DFT results

According to r²SCAN, triclinic BeLiH$_{3}$ in P-1, no. 2 has a formation energy per atom of -0.28 eV atom⁻¹. According to HSE06, RbAgPSe3 in C2/m has a calculated energy gap of 1.85 eV. At the r²SCAN fit to orders level, monoclinic Fe$_{3}$NaCs$_{2}$O$_{6}$ in C2, no. 5 (transition: Néel) shows a Néel temperature in the mean-field approximation from a fit to the energies of magnetic configurations of 1995 K, a Curie–Weiss temperature Θ$_{CW}$ from exchange parameters fitted to magnetic orderings of -2048 K, a magnon bandwidth from energy mapping of 211 meV and a magnon velocity from energy mapping of 66.3 km/s. According to r²SCAN, orthorhombic IrFeY in Imma, no. 74 has an rms electron velocity at the Fermi level of 4.26 10⁵ m/s and a majority-spin plasma frequency squared minus minority-spin plasma frequency squared of 1.3 eV². At the the Bethe-Salpeter equation (on r²SCAN's bands) level, K3TaS4 in I-43m (gap: G0W0) shows an E$_{b}$^BSE (lowest singlet exciton) of 1.022 eV, an energy of the first bright exciton relative to the lowest singlet exciton of 181 meV, a first bright exciton's total oscillator strength of 1.77 per nm³, a f$_{osc}$ (first bright exciton, optimal polarization) of 1.8 per nm³ and a singlet–triplet energy gap ΔE$_{ST}$ of 260.7 meV. According to PET-MAD, on structures that it relaxed and DFT didn't, the (001) surface of La2Sc2Sn2C in I4/mmm (remark: on (001), nearest to Sc) has a machine-learned force field (MLFF) energy of side-by-side N$_{2}$ dissociation products at MLFF-optimized geometries of -0.82 eV. According to r²SCAN, LaMg2Sb2 in P-3m1 has a volume of 29.1 Å³/atom. At the HSE06 level, Tm2S3 in Fddd (remark: 4f levels left out) shows a calculated smallest direct band-gap energy E$_{g}$,dir of 2.74 eV. According to PBEsol, hexagonal diamond Si in P6$_{3}$/mmc, no. 194 (remark: without LO-TO splitting) has a highest phonon wavenumber at q = 0 (without LO–TO splitting) of 503 cm-1. Measurements on it find a highest zone-centre phonon of 516 cm⁻¹ (4-layer polytype, powder, Raman at room temperature). At the PBEsol level, tetragonal AlGa$_{2}$InP$_{4}$ in P-42m, no. 111 shows a theoretical density of 3.925 g/cm3, a mean distance to the closest neighbouring atom of 2.390 angstrom, a cell length a of 5.546 angstrom, a lattice constant c of 5.572 angstrom and an average distance from the P site to its 4 nearest neighbors of 2.407 angstrom. At the rev-vdW-DF2 level, graphite (C) in P6$_{3}$/mmc, no. 194 (biaxially strained by -1.2% in the (0001) plane) shows a cell length a of 2.436 angstrom, a lattice constant c of 6.564 angstrom, a theoretical density of 2.366 g/cm3, a mean distance to the closest neighbouring atom of 1.406 angstrom, a shortest C–neighbor distance in the first coordination shell of 1.406 angstrom and a distance from C to its farthest first-shell neighbor of 1.406 angstrom. Measurements on unstrained C (graphite, hP4, P63/mmc) find a = 2.461, c = 6.709 Å (298 K). Measurements on unstrained C (hexagonal diamond (lonsdaleite, 2H), P63/mmc) find a density of 3.52 g/cm³ (theoretical density from lattice constants). According to MACE-MPA-0 (machine-learned potential), trigonal ordered Cd$_{0.5}$Zn$_{0.5}$O in P3m1, no. 156 has a wavenumber of the lowest-lying optical phonon at the Brillouin zone centre (negative if imaginary) of 67.38 cm-1.